formula	symmetry	system	method	remark	result	measured
Ra2AmSnO6	Fm-3m, No. 225	-	DFT (r2SCAN)	-	electron density of states mass 2.3 m_e; effective density of conduction states at 300 K 8.6e+19 per cm³; distance to the next conduction band of its spin 0.31 eV; distance to the conduction bottom of the other spin 1.97 eV; hole mass 2.0 m_e; hole density of states mass 1.6 m_e	-
tetragonal Zr3Te(100) deposited on tetragonal PbTiO3(100)	-	-	r2SCAN+rVV10	-	shortest distance across 2.21 Å; interface dipole -0.249 eV	-
cubic BaNbO3	-	spin-orbit: if heavy	phonons alone in r2SCAN, at 300 K	-	phonon-limited resistivity at 300 K in r2SCAN, with any correction for spin-orbit coupling 10.04 μΩ cm; mean free path of electrons at 300 K in r2SCAN, with any correction for spin-orbit coupling 16.0 nm	-
bismuth octaborate	P-1, No. 2	-	DFT (r2SCAN)	-	nearest neighbours (B–O) 1.34 Å; nearest neighbours (Bi–O) 2.13 Å	-
sulvanite-type copper vanadium telluride	P-43m, No. 215	vanadium self-interstitial, under the most favorable growth conditions for the defect	r2SCAN+rVV10 with HSE06 band edges	further charges may be stable	formation energy with Fermi level in mid gap 1.39 eV	-
LiMgBi	P63mc	-	DFT (PBEsol)	-	elastic constant C44 11.90 GPa; Poisson's ratio (Hill average) 0.323; longitudinal speed of sound in a polycrystal 2.931 km/s; transverse speed of sound in a polycrystal 1.500 km/s; elastic Debye temperature 170.8 K	-
Nb3C2N	P-3m1, No. 164	(01-12)-oriented surface	DFT (r2SCAN)	-	work function 3.53 eV	-
Pt4S3Se2Te3	P3m1, No. 156	-	SCAN+rVV10	doubtful	density of states within about 0.4 eV of the Fermi level 0.410 states/eV per atom	-
MgBeSe2	I-42d, No. 122	Au substitutional on Mg	the study of a defect (r2SCAN, against HSE06's band edges, with one trapped carrier's self-interaction removed)	-	defect's formation energy in mid-gap, under the growth that favours it 0.52 eV	-
Ca3Al5	Cmcm, No. 63	-	DFT (r2SCAN)	-	reflectance (450 nm) 60 %; reflectance (550 nm) 59 %; reflectance (633 nm) 58 %; reflectance (650 nm) 57 %	-
LaNiIrGe2	I-4m2	-	DFT (r2SCAN)	-	net magnetic moment 0.16 μB/atom	-
ZnBeTe2	Pmn2_1, No. 31	(100)-oriented surface, outermost layer ZnBeTe2, subsurface ZnBeTe2, from the bulk band edges	hybrid DFT (HSE06)	-	surface ionization energy 5.37 eV	-
ScAuSi	P-6m2, No. 187	-	DFT (r2SCAN)	-	volume 17.7 Å³/atom	volume 17.42 Å³/atom (diffraction)
MgZn3O4	Amm2, No. 38	-	optB88-vdW	-	volume 12.7 Å³/atom	-
NiFeAl2S5	Cm, No. 8	-	r2SCAN+rVV10	-	formation energy -0.91 eV/atom	-
NaClF	I4/mmm	+1.6% biaxial strain in the (110) plane	PBEsol+D3(BJ)	-	mean electron effective mass 1.03 m_e	-
BiSbTe3	P2_1/m, No. 11	temperature: 300	r2SCAN+rVV10	-	lattice thermal conductivity along c at 300 K by the Boltzmann equation in r2SCAN 0.65 W/(m K)	BiSbTe3 (R-3m): thermal conductivity 1 W/(m K) (lattice part, p-type)
Al0.25Pd0.75F3	R-3c, No. 167	disordered solid solution	DFT (r2SCAN)	-	mixing energy 27.8 meV/atom; interaction parameter 0.592 eV per shared site; net spin moment 0.19 μB/atom; density 4.87 g/cm³; volume above Vegard's law -0.8 %	-
Y2VO5	C2/c, No. 15	-	r2SCAN+U with independent particles and r2SCAN+U's gap	-	electronic permittivity by independent particles 4.24; absorption coefficient at 589 nm 0.00 per μm; limiting solar efficiency of a film 30 nm thick 1.15 %	-
PuNi2Si2	I4/mmm, No. 139	-	DFT (r2SCAN)	-	largest spin moment within a sphere 4.80 μB	-
Ti2CoIr2AuAl2	P-4m2, No. 115	-	DFT (r2SCAN)	-	site moments (Ti) 0.05 μB; site moments (Co) 1.64 μB	-
ScCo2Zn4	I4/mmm, No. 139	-	DFT (r2SCAN)	-	quadrupole coupling size (Zn) 13.5 MHz; highest NQR line (Zn) 4.02 MHz	-
ScGaAl2O6	P-3m1	on the lattice of ScInAl2O6	DFT (PBEsol)	doubtful	hole mass (harmonic mean over directions) 1.409 m_e	-
tetragonal lead titanate	-	Pb self-interstitial	r2SCAN with HSE06 band edges	further charges may be stable	zero phonon line (electron capture at charge +3) 1.93 eV; relaxation energy (electron capture at charge +3) 0.59 eV; emission peak if radiative (electron capture at charge +3) 1.34 eV; emission width at 300 K (electron capture at charge +3) 0.50 eV	-